With HSE06, we obtain for BeHgCdTe<sub>3</sub> (Imm2, No. 44) (remark: without LO-TO splitting) a top optical phonon of 433 cm⁻¹.

Calculations on PbBi<sub>2</sub>SnO<sub>6</sub> (R3, No. 146) with MACE-MPA-0 (machine-learned potential) (remark: without LO-TO splitting) yield a top optical phonon of 503 cm⁻¹.

With SOGGA, we obtain for In<sub>6</sub>GaAs<sub>3</sub>Sb<sub>4</sub> (Cm, No. 8) (remark: without LO-TO splitting) a top optical phonon of 232 cm⁻¹.

With r2SCAN+D3(BJ), we obtain for rhombohedral S (R-3, No. 148) (at 1.5 GPa) (remark: without LO-TO splitting) a top optical phonon of 474 cm⁻¹. As measured, S (R-3) at ambient pressure has a highest zone-centre phonon of 471 cm⁻¹ (183 K, Raman).